DFT results

Within vdW-DF2, Sr (Fm-3m) is found to have a G (polycrystalline average) of 6.97 GPa, a polycrystalline Young's modulus E of 17.6 GPa, a ν (polycrystalline) of 0.263, a single-crystal elastic constant C11 of 15.3 GPa, a single-crystal elastic constant C12 of 10.9 GPa and a single-crystal elastic constant C13 of 10.9 GPa. When it is measured, the shear modulus is 6.2 GPa (α (fcc)), the Young's modulus is 15.69 GPa (fcc), the Poisson's ratio is 0.28 (α (A1), 298 K), the C11 is 14.7 GPa (single crystal, 298 K) and the C12 is 12.04 GPa (from measured phonon spectra). Within DFT (r2SCAN), SiGeO4 (P1) is found to have a static dielectric constant κ of 4.3. Within DFT (r2SCAN), Y4HfIr5 (P4/mmm) is found to have an energy width ΔE of the hyperbolic window of 0.00 eV and an interband ε_2 averaged over 800–2500 nm of 45. A substitutional fluorine impurity at the selenium site in Hg4BeSe5 (I-4) (Wyckoff position 8g (0.08, 0.82, 0.79), chemical potential limit giving the lowest defect formation energy) was studied in r²SCAN+rVV10 with HSE06 band edges, where its defect formation energy with E_F halfway between the VBM and CBM equals 1.10 eV. Sr4Ca3Zn2 (C2/m) was studied in DFT (r2SCAN), where its normalized volume derivative of the magnetic moment, (V/M)(dM/dV) equals -0.28 and its bulk modulus equals 17.0 GPa. GeV2O4 (Fd-3m) (start: HSE06) was studied in G0W0@HSE06, where its QP energy gap E_g from HSE06-based G0W0 equals 2.43 eV, its smallest direct QP gap between same-spin bands from one-shot GW on HSE06 equals 2.43 eV, its exchange splitting of the conduction band minimum from G0W0 on top of HSE06 equals 0.00 eV and its VBM spin splitting (G0W0, HSE06 starting point) equals 0.00 eV. Within DFT (r2SCAN), Hf2FeZn (P4/mmm) is found to have an average net Bader charge per Hf atom of 1.21 e, an average net Bader charge per Fe atom of -1.28 e and an average net Bader charge per Zn atom of -1.14 e. LaYPdAu (Amm2) was studied in DFT (r2SCAN), where its unscreened Drude plasma frequency ħω_p equals 4.03 eV, its lowest unscreened intraband plasma energy over electric-field directions equals 3.18 eV, its ħω of the lowest plasmon equals 11.63 eV, its quasi-static Q_LSPR (−ε_1/ε_2) at 633 nm equals 0.06, its total solar absorptance of an opaque surface equals 42 % and its luminous transmittance of a 10 nm thick film equals 36 %. Mg2Hg3S4Se (I-4m2) was studied in DFT (PBEsol), where its cell volume per atom equals 25.0 Å³ per atom. Within DFT (r2SCAN), Pd5Sb (C2/m) is found to have a ħω_p of 4.81 eV, a Fermi-surface rms average of v_F of 5.33 ×10⁵ m/s, a ρλ of 11.9 ×10⁻¹⁶ Ω m², a lowest Drude plasma frequency of 4.38 eV, an ω_p,max of 5.28 eV and a resistivity × MFP along the best axis of 10.1 ×10⁻¹⁶ Ω m². RbF·H2O (Pnma) was studied in DFT (r2SCAN), where its elastic stiffness C11 equals 29.9 GPa, its elastic stiffness C12 equals 14.1 GPa, its elastic stiffness C13 equals 19.7 GPa, its elastic stiffness C22 equals 41.9 GPa, its elastic stiffness C23 equals 14.6 GPa and its elastic stiffness C33 equals 34.0 GPa. CaMn6P4 (P-6m2) was studied in DFT (r2SCAN), where its normalized volume derivative of the magnetic moment, (V/M)(dM/dV) equals 1.03 and its bulk modulus equals 65.0 GPa. Ti4CN3 (P2/c) was studied in DFT (PBEsol), where its energy below which phonons contribute half of the electrical resistivity at 77 K equals 27 meV. Within r²SCAN+rVV10 with HSE06 band edges, a tellurium-site vacancy in BiSb3Te6 (Cm) (2a site at x = 0.77, y = 0, z = 0.59, growth conditions giving the lowest defect formation energy) (remark: further charges may be stable) is found to have a defect formation energy with E_F halfway between the VBM and CBM of 1.58 eV. Within DFT (r2SCAN), Ba12SrAu7 (R-3) is found to have an electronic density of states N(E_F) with SO coupling of 0.77 per eV per atom. Within hybrid DFT (HSE06), hole transport in fergusonite thulium niobate is found to have a S (900 K, doping 1e+18 cm⁻³) of 806 uV/K, a S (900 K, doping 1e+19 cm⁻³) of 608 uV/K, a S (900 K, doping 1e+20 cm⁻³) of 411 uV/K and a S (900 K, doping 1e+21 cm⁻³) of 224 uV/K.